Compound, Space group, Functional, Remark, Result, experiment
Rb2MoBrCl6, P1, HSE06, -, theoretical Eg^dir 1.06 eV, -
Tl2PdF6, P-3m1, HSE06, -, theoretical Eg^dir 3.13 eV; theoretical band gap including spin-orbit coupling 3.06 eV; theoretical smallest direct gap including spin–orbit coupling (SOC) 3.13 eV, -
Li2AgPO4, I-42m, r²SCAN, -, theoretical Eg^dir 3.71 eV, -
Nb3TeI7, P3m1, r2SCAN+rVV10, -, theoretical Eg^dir 0.62 eV; theoretical band gap including spin-orbit coupling 0.55 eV, -
LiCaMoO4Cl, P21/m, HSE06, -, theoretical Eg^dir 5.65 eV; theoretical band gap including spin-orbit coupling 5.63 eV, -
SiSe2, I-42d, HSE06, -, theoretical Eg^dir 3.53 eV; crystallographic density Dx 3.87 g/cm^3; signed distance to the hull of all other phases (positive above) 39 meV per atom, SiSe2 (phase not stated): density 3.665 g/cm³
manganese zinc arsenide Mn2ZnAs2, P-3m1, r2SCANh, -, theoretical Eg^dir 1.38 eV, -
PmHCl2, R3m, HSE06, 4f levels left out, theoretical Eg^dir 5.31 eV; theoretical band gap including spin-orbit coupling 5.23 eV, -
C16H10CdN6S2, P-1, HSE06, -, theoretical Eg^dir 3.33 eV; theoretical band gap including spin-orbit coupling 3.23 eV, -
beta-GeS2, -, HSE06, -, theoretical Eg^dir 3.47 eV, -
AcSiS3, P21/c, r2SCAN+rVV10, -, theoretical Eg^dir 3.25 eV; theoretical band gap including spin-orbit coupling 3.08 eV, -
Li2In2AlGe2As, Cc, HSE06, -, theoretical Eg^dir 0.82 eV, -
rhodium oxide Rh2O3, Pbcn, GW (G₀W₀@r2SCAN), -, theoretical Eg^dir 1.49 eV; quasiparticle residue at the top of the valence band 0.70; quasiparticle renormalization factor Z at the CBM 0.72; theoretical band gap including spin-orbit coupling 1.49 eV; theoretical smallest direct gap including spin–orbit coupling (SOC) 1.50 eV, "Rh2O3 (I, R-3c): band gap 1.4 eV; Rh2O3 (III, Pbca): band gap 1.2 eV"
europium aluminum telluride EuAl2Te4, P4/nbm, r2SCAN+rVV10, -, theoretical Eg^dir 0.36 eV; theoretical band gap including spin-orbit coupling 0.10 eV, -
yttrium indium nitride YIn2N3, Cmc21, HSE06, -, theoretical Eg^dir 2.27 eV, -
Li3CeAs2, P-3m1, r²SCAN, -, theoretical Eg^dir 0.37 eV, -
zirconium nitride Zr3N4, Pnma, GW (G₀W₀@r2SCAN), -, theoretical Eg^dir 1.96 eV; quasiparticle residue at the top of the valence band 0.76; quasiparticle renormalization factor Z at the CBM 0.79; theoretical band gap including spin-orbit coupling 1.94 eV; theoretical smallest direct gap including spin–orbit coupling (SOC) 1.96 eV, "band gap 1.8 eV (optical absorption); Zr3N4 (cubic (c-Zr3N4), I-43d): band gap 1.6 eV"
rubidium lithium iron iodide RbLiFe2I8, P-3, HSE06, -, theoretical Eg^dir 2.25 eV; theoretical band gap including spin-orbit coupling 2.06 eV, -
C16H22N8O, C2, r2SCAN+rVV10, -, theoretical Eg^dir 3.45 eV, -
Na2Cu3Ge4O12, P-1, r2SCAN+U, -, theoretical Eg^dir 2.38 eV, -
H2TeO4, Pc, HSE06, -, theoretical Eg^dir 3.81 eV; theoretical band gap including spin-orbit coupling 3.82 eV; theoretical smallest direct gap including spin–orbit coupling (SOC) 3.82 eV, -
yttrium magnesium hafnium oxide Y2MgHfO6, P21/c, HSE06, -, theoretical Eg^dir 6.70 eV; theoretical band gap including spin-orbit coupling 6.40 eV, -
magnesium titanium selenide MgTi4Se8, C2/m, HSE06, -, theoretical Eg^dir 0.24 eV, -
calcium hafnium oxide Ca4Hf4O11, Pm, HSE06, -, theoretical Eg^dir 1.52 eV, -
lanthanum actinium indium selenide LaAcIn2Se4, P2/m, HSE06, -, theoretical Eg^dir 1.83 eV; theoretical band gap including spin-orbit coupling 1.50 eV; theoretical smallest direct gap including spin–orbit coupling (SOC) 1.81 eV, -
MgCd4O5, I4/m, r²SCAN, -, theoretical Eg^dir 1.71 eV, -
LaMo2O7F, P2/c, HSE06, -, theoretical Eg^dir 4.62 eV; theoretical band gap including spin-orbit coupling 4.62 eV, -
BaSr2Sb2, P-3m1, HSE06, -, theoretical Eg^dir 2.13 eV; theoretical band gap including spin-orbit coupling 1.58 eV; theoretical smallest direct gap including spin–orbit coupling (SOC) 2.06 eV, -
Ba3Bi2NbO9, C2/m, HSE06, -, theoretical Eg^dir 1.44 eV, -
cesium cadmium vanadium sulfide Cs3Cd2VS6, C2/c, r²SCAN, -, theoretical Eg^dir 1.29 eV, -
rubidium sodium cobalt chloride RbNaCo2Cl8, P1, HSE06, -, theoretical Eg^dir 2.53 eV, -
C17H15ClO2S, P-1, HSE06, -, theoretical Eg^dir 4.30 eV; theoretical band gap including spin-orbit coupling 4.17 eV, -